First-principles data

aluminum tetraoxycarbide (Al4CO4) in #36 by Boltzmann equation in r²SCAN → r2SCAN coherence fraction κ_C/(κ_P + κ_C) at room temperature 0.55 %, lattice thermal conductivity anisotropy ratio κ_max/κ_min at room temperature (BTE, r2SCAN) 1.61, lattice thermal conductivity along the least conductive direction at room temperature (BTE, r2SCAN) 37.10 W/m-K, mean fractional phonon linewidth ⟨Γ/ω⟩ at room temperature from r²SCAN 0.4 %, BTE-calculated mean phonon thermal conductivity κ_ph at room temperature using the r²SCAN functional 47.73 W/m-K
scandium disilicate (Sc2Si2O7) in #14 by Boltzmann equation in r²SCAN → r2SCAN coherence fraction κ_C/(κ_P + κ_C) at room temperature 6.21 %, lattice thermal conductivity anisotropy ratio κ_max/κ_min at room temperature (BTE, r2SCAN) 1.18, lattice thermal conductivity along the least conductive direction at room temperature (BTE, r2SCAN) 7.50 W/m-K, mean fractional phonon linewidth ⟨Γ/ω⟩ at room temperature from r²SCAN 1.6 %, BTE-calculated mean phonon thermal conductivity κ_ph at room temperature using the r²SCAN functional 7.97 W/m-K [lab value: Sc2Si2O7 (C2/m): thermal conductivity 9.3 W/(m K) (polycrystal, 295 K, steady-state thermoreflectance)]